InAl3P2Sb2 (Cmm2)
functional: MACE-MPA-0 (machine-learned potential)
E_form: -0.3 eV/atom

C2F6Zn (P21/c), at 2 GPa
functional: DFT-LDA
calculated Eg^dir: 5.681 eV

Ti3Al(0001) [P63/mmc] on top of BAs(111)A [F-43m], lattice match 3
functional: r2SCAN+rVV10
minimum interfacial distance: 2.15 Å
interface dipole (ID): 0.440 eV

LaAmN2 (R-3m)
functional: r2SCAN meta-GGA
magnetic moment at the La site: 0.06 μ_B
magnetic moment at the Am site: 5.54 μ_B
magnetic moment at the N site: -0.25 μ_B

MgCo2Ge2 (I4/mmm)
functional: r2SCAN meta-GGA
real relative permittivity (n² − k²) at 633 nm: -4.0
ε2 at 633 nm: 12

BaTe2(101) [I4/mcm] on top of Cu2HgSiS4(110) [Pmn21]
functional: r2SCAN+rVV10
work of separation per unit area: 0.527 J m⁻²
minimum interfacial distance: 2.60 Å
interface dipole (ID): -0.469 eV

Ni2TiIn (Fm-3m)
functional: optB86b-vdW
E_form: -0.4 eV/atom
measured: formation enthalpy = -114 kJ/mol (by high-temperature direct reaction calorimetry)

NaCaMgFeSi4O12 (C2), (010) surface
functional: r2SCAN+U
remark: may be polar
E_surf: 1.3 J m⁻²